Calculated properties

Crystal  Space group  System  Theory  Remark  Result  measured
orthorhombic LaY4Sb5  Immm, no. 71  -  r2SCAN+rVV10  -  G 38.8 GPa; E-modulus 96.7 GPa; lateral contraction ratio ν 0.25; density 5.99 g/cc; bulk modulus of elasticity 63.7 GPa; A^U 1.2  -
alpha-elemental cerium  Fm-3m, no. 225  -  r2SCAN  -  mean Ce Bader volume 25.4 Å³  -
triclinic Zr6ZnN  P-1, no. 2  -  r2SCAN  -  elastic tensor component C44 59.7 GPa; elastic tensor component C55 36.4 GPa; elastic tensor component C66 39.4 GPa; elastic tensor component C14 -8.7 GPa; elastic tensor component C15 -4.5 GPa; elastic tensor component C16 8.5 GPa  -
monoclinic C8H4N2  P21/c, no. 14  -  r2SCAN+rVV10  -  mean C Bader volume 10.4 Å³; mean H Bader volume 5.9 Å³; mean N Bader volume 22.3 Å³  -
Ca3PbS4  Pmmm  -  r2SCAN  -  energy spacing of the two uppermost valence bands 1.32 eV  -
orthorhombic TiZnSn  Amm2, no. 38  -  r2SCAN  -  CIE 1976 lightness 77; CIE a* 1; CIELAB b* (+ yellow, − blue) 6; CIE 1976 a,b chroma 6  -
monoclinic Au2AsPSe8  C2, no. 5  -  vdW-DF2  -  cell volume per atom 30.4 A^3/atom  -
C16H13BrO2  Cc  -  r2SCAN+rVV10  -  mean C Bader volume 10.0 Å³; mean H Bader volume 6.2 Å³; mean O Bader volume 12.9 Å³; mean Br Bader volume 35.0 Å³  -
hexagonal CsGdS2  P63/mmc, no. 194  Bi_S defect, substituted fraction x = 1/16  PBEsol  doubtful  largest on-site spin moment 6.938 Bohr magnetons  -
orthorhombic Ba2MnO4  Pnma, no. 62  -  HSE06  -  magnitude of the largest Mn magnetic moment within atomic spheres 2.32 Bohr magnetons  -
double perovskite Ba2CdWO6  -  -  HSE06  -  theoretical band gap E_g 4.63 eV  -
monoclinic Pd4Au3Sn2  C2/m, no. 12  -  r2SCAN  -  elastic tensor component C46 -8.4 GPa  -
C11H13CuN5O4  P-1  -  r2SCAN+rVV10  -  mean Cu Bader volume 9.3 Å³; mean C Bader volume 7.3 Å³; mean O Bader volume 15.0 Å³; mean N Bader volume 15.2 Å³; mean H Bader volume 5.9 Å³  -
tetragonal Yb2AlSi2  P4/mbm, no. 127  -  r2SCAN  -  distance between nearest silicon atoms 2.37 Å; Al–Si nearest-neighbor distance 2.69 Å; Yb–Si nearest-neighbor distance 2.90 Å  -
tetragonal YZrIn2  P4/mmm, no. 123  -  r2SCAN  -  magnetic moment per atom 0.00 μ_B/atom  -
tetragonal BaAl4Sb2O12  I4/m, no. 87  -  r2SCAN  -  Sb 5p orbital occupancy per atom 1.1; occupied Sb 5p band center relative to the valence band maximum -4.58 eV; O 2p orbital occupancy per atom 5.1; occupied O 2p band center relative to the valence band maximum -2.49 eV  -
rhombohedral bismuth iron oxide  R3c, no. 161  -  rev-vdW-DF2  -  B_0 111 GPa  bulk modulus 100 GPa (powder, synchrotron XRD in a diamond anvil cell at room temperature)
Sr2CrN3  Cmcm  -  r2SCAN  metallic, and in good metals electrons carry most of the heat  bulk modulus divided by modulus of rigidity 2.13; v_l 5.90 km/s; v_t 3.17 km/s; average elastic wave velocity v_m 3.54 km/s; Debye temperature T_D 416 K; minimal lattice thermal conductivity (k_min) 1.1 W m⁻¹ K⁻¹  -
Y2NiPd3Al4  P-4m2  -  r2SCAN  -  ΔH_f -0.81 eV per atom  -
rhombohedral CrSb3S8  R-3m, no. 166  sheet, 1 layer thick  vdW-DF-C09  -  cleavage energy E_cl 0.39 J/m²  -
monoclinic Na2LiN9  C2/m, no. 12  -  r2SCAN+D3(BJ)  -  electron effective mass 1.25 m_e  -
monoclinic C6H4Cl3CsN2O3  P21/m, no. 11  -  r2SCAN+rVV10  has imaginary modes  lowest phonon frequency ω_min (imaginary shown as negative) -52 cm⁻¹; upper limit of the phonon spectrum 3638 cm⁻¹  -
orthorhombic CaZrO3  Pnma  +1.6% biaxial strain in the (010) plane  HSE06  -  cell volume per atom 13.2 A^3/atom  unstrained CaZrO3 (Pnma): volume 12.87 Å³/atom (diffraction)
monoclinic Mg2ZnInGa  P21/m, no. 11  -  r2SCAN  -  elastic tensor component C44 17.9 GPa; elastic tensor component C55 29.5 GPa; elastic tensor component C66 27.0 GPa; elastic tensor component C15 0.1 GPa; elastic tensor component C25 0.8 GPa; elastic tensor component C35 5.8 GPa  -